rhombohedral C2NbU [R-3m], NSP calculation
functional: r²SCAN
V/N: 13 Å³ per atom

BaSrMg2Co2Ga4 [P4/mmm]
functional: GGA-PBEsol
V/N: 21 Å³ per atom

tetragonal CoSeZr [P4/nmm], NSP calculation
functional: r2SCAN+rVV10
V/N: 18 Å³ per atom

monoclinic Nb2Pt6Rh [C2/m]
functional: r²SCAN
V/N: 15 Å³ per atom

orthorhombic BaMgF4 (barium magnesium tetrafluoride) [Cmc21]
functional: MS2
V/N: 14 Å³ per atom
observed: volume 14.47 Å³/atom (150 K, diffraction)

cubic Re3Si [Fm-3m]
functional: GGA-PBEsol
V/N: 14 Å³ per atom

Ru0.75Co0.25 [P63/mmc], substitutionally disordered alloy
functional: r²SCAN
V/N: 13 Å³ per atom

cubic AuCa2Pd [Fm-3m], biaxially strained by -0.5% in the (110) plane
functional: SOGGA
V/N: 22 Å³ per atom

tetragonal Al3NiRu2 [P4/mmm]
functional: r²SCAN
V/N: 13 Å³ per atom

monoclinic Gd2MoO6
functional: r²SCAN
V/N: 13 Å³ per atom

Hf0.35Zr0.65Se3 [P21/m], substitutionally disordered alloy
functional: r2SCAN+rVV10
V/N: 24 Å³ per atom

tetragonal AuPd9V2 [P4/mmm]
functional: r²SCAN
V/N: 15 Å³ per atom

rhombohedral N2SnZr [R3m]
functional: r²SCAN
V/N: 17 Å³ per atom

hexagonal Cd2N4NbW [P-6m2], at 10 gigapascals
functional: LDA
V/N: 11 Å³ per atom

USbTe [P4/nmm]
functional: r2SCAN+rVV10
V/N: 29 Å³ per atom
observed: volume 28.15 Å³/atom (diffraction)

triclinic Cu3F8Ti [P1]
functional: r2SCAN+U
V/N: 13 Å³ per atom